Computed values

* cubic HfAuIn (F-43m), biaxial ε∥ = +1%, (001) plane: MS0 cell volume per atom 21.9 A^3/atom
* monoclinic Sr2RhTiO6 (C2/m): r2SCAN cell volume per atom 11.9 A^3/atom
* rhombohedral In7P3As3Sb (R3m): PBEsol cell volume per atom 27.8 A^3/atom
* cubic Mo3Rh (Pm-3n), biaxial ε∥ = -0.75%, (110) plane: BEEF-vdW cell volume per atom 15.4 A^3/atom
* lonsdaleite (C) (P63/mmc): PET-OMAD-S (machine-learned potential) cell volume per atom 5.6 A^3/atom [experiment: volume = 5.56 Å³/atom (diffraction)]
* beta-BaHf(PO4)2: r2SCAN cell volume per atom 15.0 A^3/atom
* trigonal KNiInCl6 (P312): r2SCAN+U+rVV10 cell volume per atom 26.6 A^3/atom
* Pt2CuZn4 (P21/c): r2SCAN cell volume per atom 15.3 A^3/atom
* K3HoSi2O7 (P63/mcm): PBE0 cell volume per atom 15.4 A^3/atom [experiment: volume = 15.40 Å³/atom (diffraction)]
* tetragonal VRh4Pt3 (I4/mmm): r2SCAN cell volume per atom 14.2 A^3/atom
* Ti9SnSi2C6 (R3m): r2SCAN cell volume per atom 12.4 A^3/atom
* triclinic Pt13B2 (P-1): r2SCAN cell volume per atom 15.2 A^3/atom
* Hf2Zr2Se7Te (Cm), -1% uniaxial strain along [001]: r2SCAN+D3(BJ) cell volume per atom 26.0 A^3/atom
* rhombohedral CoSnBr6 (R-3): PBEsol cell volume per atom 26.4 A^3/atom
* monoclinic ordered Zr0.5Ti0.5GeSi (C2/m): PBEsol cell volume per atom 15.9 A^3/atom
* orthorhombic MgMo2N4 (Pmma): r2SCAN cell volume per atom 11.0 A^3/atom
* CaC2-II (C2/c): PBEsol cell volume per atom 15.5 A^3/atom [experiment: CaC2 (P-1): volume = 16.32 Å³/atom (diffraction)]
* cubic NiCu7 (Fm-3m): r2SCAN cell volume per atom 11.3 A^3/atom
* tetragonal V2Ru3In (P4/mmm): r2SCAN cell volume per atom 14.5 A^3/atom
* hexagonal LuCuSi (P63mc), biaxial ε∥ = +3%, (0001) plane: WC cell volume per atom 17.3 A^3/atom [experiment: unstrained LuCuSi (P63/mmc): volume = 17.33 Å³/atom (diffraction)]
* monoclinic ordered Rb1.5K0.5O (C2/m): r2SCAN+rVV10 cell volume per atom 24.0 A^3/atom
* monoclinic HgZn2Se3 (Cc): r2SCANh cell volume per atom 24.7 A^3/atom
* monoclinic Cs2Pd2UTe4 (C2/m): r2SCAN+rVV10 cell volume per atom 32.6 A^3/atom
* cubic PdCu4Sb (F-43m), under 4 GPa pressure: HSE06 cell volume per atom 13.7 A^3/atom
* rhombohedral GaSiSe (R-3m): r2SCAN+D4 cell volume per atom 23.2 A^3/atom
* monoclinic SnPbInI7 (Cm): PBEsol cell volume per atom 37.6 A^3/atom
* cubic ScNbFe4 (F-43m): r2SCAN cell volume per atom 14.1 A^3/atom
* orthorhombic Cr2B3 (Cmcm): HSE06 cell volume per atom 7.6 A^3/atom [experiment: volume = 8.10 Å³/atom (diffraction)]
* trigonal Fe5Ge (P-3m1): LDA cell volume per atom 10.7 A^3/atom
* RhCoNiAl3 (P4mm): PBEsol cell volume per atom 12.1 A^3/atom
* rhombohedral MnGe2Se4 (R-3m): r2SCAN+rVV10 cell volume per atom 21.8 A^3/atom
* rhombohedral ordered Hg0.25Zn0.75S0.5Te0.5 (R3m): PET-MAD-S 1.6 (machine-learned potential) cell volume per atom 25.3 A^3/atom